Simulation summary

Calculations on Y2HfO5 (No. 12) with DFT-HSE06 yield a cell volume per atom of 14 A^3/atom.

With DFT-r2SCAN, we obtain for NaCuTe (No. 129) a cell volume per atom of 23 A^3/atom. As measured, NaCuTe (P4/nmm) has a volume of 22.73 Å³/atom (diffraction).

With DFT-r2SCAN, we obtain for vacancy-ordered double perovskite Cs2SnI6 a cell volume per atom of 46 A^3/atom. Measurements on it find a volume of 43.67 Å³/atom (293 K, diffraction).

With r2SCAN+rVV10, we obtain for K3Cu3P2 (No. 166) a cell volume per atom of 23 A^3/atom. Experiment gives K3Cu3P2 (R-3m) a volume of 23.53 Å³/atom (diffraction).